## sulvanite Cu3NbTe4, interstitial H atom (H_{i})
r2SCAN+rVV10 with HSE06 band edges results
zero-phonon line for hole capture in charge state -1: 0.89 eV
Franck–Condon shift for hole capture at charge -1: 0.15 eV
PL peak position for radiative hole capture by the -1 charge state: 0.73 eV
emission bandwidth at 300 K for hole capture by a center of charge -1: 0.21 eV

## CaSiTeO6 (P312), temperature: 300, grain: 20, mass of: Ca, mass: 137.3
Boltzmann equation in r2SCAN, with Ca's mass set to 137.3 results
average lattice thermal conductivity at 300 K for a grain size of 20 nm (BTE, r2SCAN, atomic mass of one element modified): 4.17 W/mK

## CoNi2Zn (P4/mmm, #123)
MS1 results
formation enthalpy: -0.10 eV per atom

## Tl2Ac2HfS6 (C2/m, #12)
r2SCAN+rVV10 results
formation enthalpy: -1.70 eV per atom

## ZnMnGa4Se8 (C2)
HSE06 hybrid DFT results
computed band-gap energy: 2.59 eV

## CsLiHgSe2 (I-4m2, #119)
r2SCAN + SOC results
split-off energy Δso: 0.30 eV
energy separation of the spin-split valence bands: 0.00 meV
spin-splitting parameter α of the valence band: 0.07 eV Å
spin-orbit-induced spin splitting in the conduction band: 0.00 meV

## NbCo4Al (F-43m, #216), -0.75% uniaxial deformation along [001]
LAK results
electronic DOS in a window of about ±0.2 eV centered on the Fermi energy: 1.135 states/eV per atom

## americium oxychloride (P4/nmm, #129), +1.5% uniaxial deformation along [110]
r2SCAN meta-GGA results
maximum spin magnetic moment on a single atom: 6.010 Bohr magnetons

## MgTa2Ti (P4/mmm, #123)
EAM (force field) results
remark: without LO-TO splitting
ω_max(Γ): 272 1/cm

## TaNb2VC4 (P3m1, #156)
r2SCAN+rVV10 results
formation enthalpy: -0.24 eV per atom

## FeCo6 (R-3, #148)
r2SCAN meta-GGA results
ρ: 8.89 g/cc
cohesive energy: 4.70 eV per atom
total DOS at the Fermi energy: 0.73 per eV per atom

## K2PtCl6-type cesium hexachlorotechnetate
DFT-LDA results
reflectance at a wavelength of 58.4 nm from time-dependent density functional theory: 13.0 %
reflectance at a wavelength of 30.4 nm from time-dependent density functional theory: 0.35 %
attenuation length at a wavelength of 58.4 nm from time-dependent DFT: 9.3 nm
attenuation length at a wavelength of 30.4 nm from time-dependent DFT: 76.4 nm

## Sc4V3FeO12 (P-1, #2)
HSE06 hybrid DFT results
remark: doubtful: it includes the strain energy of another functional's geometry
formation enthalpy: -3.08 eV per atom

## D03 Fe3Ge, neutral Fe vacancy (V_{Fe}), 8c site (0.25, 0.25, 0.25), under Fe-rich conditions
r2SCAN meta-GGA results
E_form: 0.23 eV

## Sr12Bi4PN3 (Im-3m, #229)
r2SCAN shifted to the HSE06 gap + SOC results
refractive index n (λ → ∞): 3.25
high-frequency dielectric constant: 10.5
RI at 589 nm: 3.30
direct absorption onset at α = 1 μm⁻¹: 0.55 eV
computed optical absorption onset relative to Eg: 0.01 eV
direct absorption onset at α = 10 μm⁻¹: 1.63 eV

## Sc7NCl12 (R-3, #148)
r2SCAN meta-GGA results
nitrogen electric field gradient (Vzz): 0.00 ×10²¹ V/m²

## Fr2AmBr4 (I4/mmm, #139)
r2SCAN+rVV10 results
dNN(Am–Br): 2.92 Å
dNN(Fr–Br): 3.60 Å

## Zr3MnO (Pm-3m, #221), -3% uniaxial deformation along [110]
DFT (PBEsol) results
lowest zone-center optical phonon frequency (negative if imaginary): 124.5 1/cm

## AgCu3O2 (R-3m, #166), native Ag interstitial (Ag_{i}), under the most favorable growth conditions for the defect
r2SCAN with HSE06 band edges results
defect formation energy at the valence band maximum (q = 0): 1.75 eV

## TaW3C2N2 (P3m1, #156)
DFT (PBEsol) results
electronic DOS in a window of about ±0.2 eV centered on the Fermi energy: 0.311 states/eV per atom
GH: 242.0 GPa
VRH-averaged elastic modulus E: 600.1 GPa
single-crystal elastic constant C11: 623.7 GPa
single-crystal elastic constant C12: 258.7 GPa
single-crystal elastic constant C13: 214.8 GPa

## SnMoO4 (Cmmm, #65)
r2SCAN meta-GGA results
magnetization: 0.33 T
spin polarisation P(EF): 100 %

## Y2RhIn3 (Pmm2)
r2SCAN meta-GGA results
V/N: 23.9 Å^3/atom

## Fe5Pt3PdNi (P4mm, #99)
HSE06 hybrid DFT results
electronic DOS in a window of about ±0.2 eV centered on the Fermi energy: 0.442 states/eV per atom
spin polarization near EF: -53.82 %
maximum spin magnetic moment on a single atom: 3.415 Bohr magnetons

## Co3Ni (Pm-3m)
r2SCAN meta-GGA results
total magnetic moment per atom: 1.57 μ_B/atom

## ZrTe5 (Cmcm), electrons
r2SCAN + SOC results
remark: The undoped crystal's own electrons and holes change the coefficient by 10 μV/K or more up to 10¹⁹ per cm³ at 300 K, up to 10²⁰ at 600 K and up to 10²⁰ at 900 K, and the second set's often at heavier doping and lower temperature too. Those values hang on the gap, and on giving electrons and holes the same relaxation time. r2SCAN usually makes a gap too narrow. HSE06 gives these bands a gap of 0.07 eV
Seebeck coefficient S at T = 900 K and doping concentration 1e+18 cm⁻³: -32 uV/K
Seebeck coefficient S at T = 900 K and doping concentration 1e+19 cm⁻³: -45 uV/K
Seebeck coefficient S at T = 900 K and doping concentration 1e+20 cm⁻³: -142 uV/K
Seebeck coefficient S at T = 900 K and doping concentration 1e+21 cm⁻³: -120 uV/K

## ordered Mg0.5Hg0.5Te (I-42d, #122), temperature: 300
DFT (PBEsol) results
κL along the c axis at 300 K from the phonon BTE with PBEsol: 0.93 W/mK

## C6H4N2O4 (P21/c, #14), 3 GPa
HSE06+D3 results
d_max from O to its first coordination shell: 1.223 Å
ΔV/V0: -12.40 %

## quartz-type BAsO4 (P3121), C on O's site, site 6c at 0.13 0.72 0.29
HSE06 hybrid DFT results
remark: further charges may be stable
ε(4+/2+) − Ev: 1.68 eV
Ec − ε(4+/2+): 4.89 eV
ε(2+/0) − Ev: 2.73 eV
Ec − ε(2+/0): 3.84 eV
ε(0/−) − Ev: 4.53 eV
Ec − ε(0/−): 2.04 eV

## AgZn2InS4 (I-42m), self-trapped electron
r2SCAN meta-GGA results
remark: no self-trapped carrier was found
E_trap: 0.00 eV

## farringtonite (trimagnesium phosphate)
r2SCAN meta-GGA results
first-order pressure coefficient of the electronic gap: 63.0 meV/GPa
computed derivative of the band gap with respect to ln V: -4.84 eV
computed direct-gap volume deformation potential aV: -4.92 eV
bulk modulus (K): 76.9 GPa
experimental value: bulk modulus = 81.6 GPa (chopinite (Mg-sarcopside), Mg3(PO4)2-II, powder, 300 K, synchrotron energy-dispersive XRD)

## NaH2PO4·2H2O (P212121, #19)
r2SCAN meta-GGA results
shear modulus: 13.7 GPa
modulus of elasticity: 35.2 GPa
Poisson coefficient: 0.28
ρ: 1.96 g/cc
bulk modulus (K): 25.0 GPa
universal anisotropy: 0.84
experimental value: density = 1.91 g/cm³ (given as specific gravity)

## Li6Ta3Cl13 (Fm-3m)
r2SCAN meta-GGA results
computed smallest direct band-gap energy Eg,dir: 1.54 eV